Calculated properties

Calculations on Th3N4 (trithorium tetranitride) in R-3m, rhombohedral with r2SCAN meta-GGA yield a theoretical direct gap Eg^dir of 2.21 eV and a theoretical energy gap including spin-orbit interaction of 1.69 eV. As measured, it has a band gap of 1.7 eV.
Calculations on CuAl2(SeO3)4 in P2_1/c, monoclinic with HSE06 hybrid DFT yield a theoretical direct gap Eg^dir of 4.03 eV.
Calculations on K2Cd(N3)4 in C2/m, monoclinic with HSE06 hybrid DFT yield a theoretical direct gap Eg^dir of 4.18 eV and a theoretical energy gap including spin-orbit interaction of 4.14 eV.
Calculations on Ge2Te3 in C2 with HSE06 hybrid DFT yield a theoretical direct gap Eg^dir of 1.49 eV.
With HSE06 hybrid DFT, we obtain for Ba3MgPu2O9 in P-3m1, trigonal a theoretical direct gap Eg^dir of 2.93 eV.
With HSE06 hybrid DFT, we obtain for CuMgInTe3 in Cm, monoclinic a theoretical direct gap Eg^dir of 1.42 eV and a theoretical energy gap including spin-orbit interaction of 1.23 eV.
Calculations on Al2Si2O5(OH)4 in P1, triclinic with r2SCAN+rVV10 yield a theoretical direct gap Eg^dir of 5.85 eV.
With HSE06+D3, we obtain for HgCdTe2 in R3m, rhombohedral a theoretical direct gap Eg^dir of 0.69 eV, a theoretical energy gap including spin-orbit interaction of 0.39 eV, a theoretical density of 7.05 g/cm^3 and a ΔE vs. competing phases of 4 meV per atom.
Calculations on Na2Cu2TiSe4 in P4_2/mcm, tetragonal with r2SCAN+rVV10 yield a theoretical direct gap Eg^dir of 1.17 eV.
With HSE06 hybrid DFT, we obtain for LiTlPtF6 in P-31c, trigonal a theoretical direct gap Eg^dir of 4.18 eV, a theoretical energy gap including spin-orbit interaction of 4.17 eV and a theoretical smallest same-k valence-to-conduction gap with SOC of 4.20 eV.
With HSE06 hybrid DFT, we obtain for FrTaSiS5 in P-1, triclinic a theoretical direct gap Eg^dir of 1.65 eV, a theoretical energy gap including spin-orbit interaction of 1.63 eV and a theoretical smallest same-k valence-to-conduction gap with SOC of 1.63 eV.
With HSE06 hybrid DFT, we obtain for Na6TlF12 in R-3 a theoretical direct gap Eg^dir of 2.77 eV and a theoretical energy gap including spin-orbit interaction of 2.72 eV.
Calculations on KSrCaNF2 in P21/m with HSE06 hybrid DFT yield a theoretical direct gap Eg^dir of 2.54 eV and a theoretical energy gap including spin-orbit interaction of 2.51 eV.
Calculations on Na2Li2SeS in P4mm, tetragonal with HSE06 hybrid DFT yield a theoretical direct gap Eg^dir of 3.71 eV and a theoretical energy gap including spin-orbit interaction of 3.62 eV.
With r2SCAN+U+rVV10, we obtain for HgMnGeO4 in Pnma, orthorhombic a theoretical direct gap Eg^dir of 0.11 eV.
Calculations on Ga2SbOCl7 in P2_1/m, monoclinic with r2SCAN+rVV10 yield a theoretical direct gap Eg^dir of 4.33 eV and a theoretical energy gap including spin-orbit interaction of 4.20 eV.